formula; space group; case; theory; volume [Å³/atom]; expt.
SrScPt2Zn; F222; -; HSE06; 21.5; -
C4H12Cl2FeO4; P21/c, #14; -; r²SCAN+rVV10; 9.5; volume = 10.00 Å³/atom (100 K, diffraction)
Ag4PtSe3; P63/mmc, #194; -; r²SCAN+rVV10; 18.8; -
Ti3Pt3SnSi2; Imm2, #44; -; PET-OMat-S (machine-learned potential); 18.1; -
BaHg2(AsO4)2; P21/c, #14; -; r²SCAN; 16.8; -
lithium niobate-type zinc metagermanate; -; -; HSE06; 9.5; -
Cs2Se (cesium selenide); Fm-3m, #225; -; WC; 47.0; -
Hg3SSe2; C2/c; -; PET-OMat-S (machine-learned potential); 30.9; -
Mg2AsH; R-3m, #166; -; TM; 21.5; -
UPdAs2; P4/nmm, #129; -; r²SCAN; 19.4; -
Al4NSb3; I-42m, #121; ε_[110] = +3%, uniaxial; r²SCAN-L; 23.1; -
MgNa2SnS4; P-42m; -; HSE06; 26.0; -
L10 MnPd; -; -; TM; 14.4; volume = 14.84 Å³/atom (diffraction)
BaCuBSe3; C2/m, #12; -; r²SCAN+rVV10; 24.2; -
Be3Fe4Si3O12Se; P2, #3; -; r²SCAN+U; 12.3; Be3Fe4Si3O12Se (P-43n): volume = 12.36 Å³/atom (diffraction)
A-type gadolinium oxide; -; -; PET-OMat-S (machine-learned potential); 14.5; Gd2O3 (Ia-3): volume = 15.80 Å³/atom (293 K, diffraction)